{"compound": "monoclinic SrCoO3", "space_group": "C2/c, no. 15", "method": "r²SCAN+U", "electron density-of-states effective mass [m_e]": 18, "effective density of states for electrons at T = 300 K [per cm³]": 1.9e+21, "energy offset of the next same-spin conduction band [eV]": 0.00, "effective mass of a hole (m*h) [m_e]": 4.8, "valence-band density-of-states effective mass [m_e]": 5.5, "Nv at 300 K [per cm³]": 3.2e+20}
{"compound": "monoclinic CsLiFe2Br8", "space_group": "C2/m, no. 12", "method": "r²SCAN+U+rVV10", "electron density-of-states effective mass [m_e]": 15, "effective density of states for electrons at T = 300 K [per cm³]": 1.5e+21, "energy offset of the next same-spin conduction band [eV]": 0.00, "effective mass of a hole (m*h) [m_e]": 3.0, "valence-band density-of-states effective mass [m_e]": 4.2, "Nv at 300 K [per cm³]": 2.1e+20}
{"compound": "KYPaS4", "space_group": "Imma", "method": "r²SCAN+rVV10", "electron density-of-states effective mass [m_e]": 1.3, "effective density of states for electrons at T = 300 K [per cm³]": 3.6e+19, "energy offset of the next same-spin conduction band [eV]": 0.00, "separation between Ec↑ and Ec↓ [eV]": 0.18, "effective mass of a hole (m*h) [m_e]": 27, "valence-band density-of-states effective mass [m_e]": 8.0}
{"compound": "tetragonal Bi3O2Se3", "space_group": "I4/mmm, no. 139", "method": "r²SCAN+rVV10", "electron density-of-states effective mass [m_e]": 1.0, "effective density of states for electrons at T = 300 K [per cm³]": 2.6e+19, "energy separation between the two lowest conduction bands [eV]": 0.02, "effective mass of a hole (m*h) [m_e]": 1.1, "valence-band density-of-states effective mass [m_e]": 2.2, "Nv at 300 K [per cm³]": 8.1e+19}
{"compound": "layered perovskite La2Ag2Ti3O10", "method": "r²SCAN", "electron density-of-states effective mass [m_e]": 1.2, "effective density of states for electrons at T = 300 K [per cm³]": 3.2e+19, "energy separation between the two lowest conduction bands [eV]": 0.31, "effective mass of a hole (m*h) [m_e]": 3.4, "valence-band density-of-states effective mass [m_e]": 16, "Nv at 300 K [per cm³]": 1.6e+21}
{"compound": "monoclinic K3PuP2S8", "space_group": "P21/c, no. 14", "method": "r²SCAN+rVV10", "electron density-of-states effective mass [m_e]": 11, "effective density of states for electrons at T = 300 K [per cm³]": 9.8e+20, "energy offset of the next same-spin conduction band [eV]": 0.09, "effective mass of a hole (m*h) [m_e]": 18, "valence-band density-of-states effective mass [m_e]": 6.7, "Nv at 300 K [per cm³]": 4.4e+20}
{"compound": "delta-GaSe", "space_group": "P63mc, no. 186", "method": "r²SCAN+rVV10", "electron density-of-states effective mass [m_e]": 0.40, "effective density of states for electrons at T = 300 K [per cm³]": 6.4e+18, "energy separation between the two lowest conduction bands [eV]": 0.01, "effective mass of a hole (m*h) [m_e]": 0.38, "valence-band density-of-states effective mass [m_e]": 0.74, "Nv at 300 K [per cm³]": 1.6e+19, "measured": "GaSe (P63mc): hole mass = 1.33 m_e (film, 2 layers, in the basal plane, room-temperature ARPES)"}
{"compound": "CsGd(NH2)4", "space_group": "Cc", "method": "r²SCAN", "electron density-of-states effective mass [m_e]": 0.48, "effective density of states for electrons at T = 300 K [per cm³]": 8.2e+18, "energy offset of the next same-spin conduction band [eV]": 1.16, "effective mass of a hole (m*h) [m_e]": 6.4, "valence-band density-of-states effective mass [m_e]": 7.8, "Nv at 300 K [per cm³]": 5.5e+20}